crystal & symmetry & system & theory & remark & result & measured \\
\hline
Hf$_4$CAs$_2$N & P-3m1 & - & r2SCAN meta-GGA & - & CIELAB lightness L* 74; CIE a* 2; CIELAB b* (+ yellow, − blue) 3; chroma in the CIE L*a*b* colour space 4 & - \\
PtTe$_2$ & P6$_3$mc & sheet, 4 layers & r2SCAN+rVV10 & - & work function 4.42 eV & PtTe2 (1T, P-3m1): work function 4.65 eV (single crystal, (001) face, ultraviolet photoelectron spectroscopy) \\
LaMgCu & Pmma & - & r2SCAN meta-GGA & - & ρλ figure of merit along the worst transport axis 22.0 ×10⁻¹⁶ Ω m² & - \\
Y$_2$ZnSe$_4$ & P6$_3$mc & - & r2SCAN+rVV10 & - & V/N 26.8 A^3/atom & - \\
SrMgPtAg & R3m & - & r2SCAN meta-GGA & - & average Bader volume of Sr 20.7 Å^3; average Bader volume of Mg 7.7 Å^3; average Bader volume of Pt 37.7 Å^3; average Bader volume of Ag 30.4 Å^3 & - \\
BaY$_2$Rh$_9$ & R-3m & - & r2SCAN meta-GGA & - & EFG tensor eigenvalue V$_{zz}$ for Ba 2.18 ×10²¹ V/m²; EFG asymmetry (Ba) 0.00; Ba quadrupolar coupling magnitude 12.4 MHz; max. NQR freq. (Ba) 6.21 MHz; EFG tensor eigenvalue V$_{zz}$ for Y 3.30 ×10²¹ V/m²; EFG asymmetry (Y) 0.00 & - \\
La15Mo8SbO48 & Cm & - & HSEsol & - & magnetization M 0.00 μB per atom & - \\
Ca$_2$MgMoN$_4$ & Pmn2$_1$ & - & r2SCAN shifted to the HSE06 gap & - & n$_∞$ 2.29; high-frequency dielectric constant ε$_∞$ 5.26; refractive index at 589 nm 2.40; zero-frequency electronic birefringence Δn(0) 0.034; Δn at 589 nm 0.048; V$_d$ 16 & - \\
GaCrO$_3$ & C2/c & at 600 K & r2SCAN+U & - & cubic force at classical thermal amplitudes (% of harmonic) 21; percentage contribution of four-phonon processes to the scattering of heat-carrying phonons 6; percentage contribution of tunneling to thermal conductivity 4 & - \\
Sc$_2$InTe$_4$ & Cmcm & - & r2SCAN+rVV10 & - & stiffness matrix element C$_{44}$ 23.0 GPa; stiffness matrix element C$_{55}$ 9.3 GPa; stiffness matrix element C$_{66}$ 29.8 GPa & - \\
CsBeAs & C2/m & - & DFT-LDA & doubtful & m$_e$* 0.33 mₑ & - \\
CaGe(SO$_4$)$_3$ & R3c & - & r2SCAN meta-GGA & - & EFG tensor eigenvalue V$_{zz}$ for Ca 2.42 ×10²¹ V/m²; EFG asymmetry (Ca) 0.00; Ca quadrupolar coupling magnitude 2.39 MHz; max. NQR freq. (Ca) 0.511 MHz; EFG tensor eigenvalue V$_{zz}$ for Ge -0.86 ×10²¹ V/m²; EFG asymmetry (Ge) 0.00 & - \\
Fe$_2$Ga$_2$S$_5$ & P-3m1 & - & r2SCAN+rVV10 & not the ground state; doubtful: the cell may not be fully relaxed & lowest Γ-point phonon frequency excluding acoustic modes (imaginary reported as negative) -380.9 cm-1 & - \\
TiW$_2$NbO$_8$ & Cmm2 & - & DFT (PBEsol) & - & Debye characteristic temperature from elastic data 550.2 K & - \\
Ba$_3$CdTa$_2$O$_9$ & P-3m1 & $\mathrm{N_{O}}$, site 3e at 0.5 0 0 & HSE06 hybrid DFT & further charges may be stable & (3+/2+) CTL above the VBM 1.18 eV; (3+/2+) CTL below the CBM 3.92 eV; (2+/-) CTL above the VBM 1.89 eV; (2+/-) CTL below the CBM 3.20 eV & - \\
NdMg$_2$ (110) on HfPdSn (110) & - & - & r2SCAN+rVV10 with HSE06 band edges & this method failed a lab check: a barrier's change between two metals on one substrate; 4f levels left out & Schottky barrier height for electrons 0.185 eV; Schottky barrier height for holes 0.396 eV & - \\
La2NiRuO6 & P21/c & - & r2SCAN meta-GGA & - & V/N 12.3 A^3/atom & volume 12.28 Å³/atom (diffraction) \\
CuHgF$_7$ & P-1 & - & HSE06 hybrid DFT & - & theoretical smallest valence-to-conduction band separation at the same k-point 1.76 eV & - \\
ScZrNi$_2$Al$_4$ & Amm2 & - & r2SCAN meta-GGA & - & plasma energy ħω_p 3.27 eV; RMS Fermi velocity 5.02 ×10⁵ m/s; bulk resistivity × electron mean free path 25.4 ×10⁻¹⁶ Ω m²; minimum plasma frequency 1.59 eV; maximum plasma frequency 3.88 eV; resistivity–mean free path product along the best axis 17.9 ×10⁻¹⁶ Ω m² & - \\
CaRhPtGa$_2$ & I-4m2 & - & r2SCAN meta-GGA & - & Ca 3d PDOS at E$_F$ (states/eV/Ca atom) 0.34; Rh 4d PDOS at E$_F$ (states/eV/Rh atom) 0.39; Pt 5d PDOS at E$_F$ (states/eV/Pt atom) 0.16; Ga 4s PDOS at E$_F$ (states/eV/Ga atom) 0.061; Ga 4p PDOS at E$_F$ (states/eV/Ga atom) 0.35 & - \\
Pr$_2$Pd$_2$Cd & P4/mbm & - & r2SCAN meta-GGA & - & ε$_1$ at 633 nm -2.5; imaginary dielectric function ε$_2$(633 nm) 13 & - \\
Y$_{10}$Sn$_3$Sb$_3$ & P-62m & - & r2SCAN meta-GGA & - & ε$_1$ at 633 nm 3.4; imaginary dielectric function ε$_2$(633 nm) 16 & - \\
MoSeS & P-3m1 & $\mathrm{V_{Mo}}$ & r2SCAN+rVV10 with HSE06 band edges & - & (2-/3-) CTL above the VBM 1.19 eV; (2-/3-) CTL below the CBM 0.07 eV & - \\
Zr9Pd11 & I4/m & at 4 GPa & DFT (PBEsol) & - & N(E) within ~0.4 eV of E$_F$ 0.855 states/eV per atom & - \\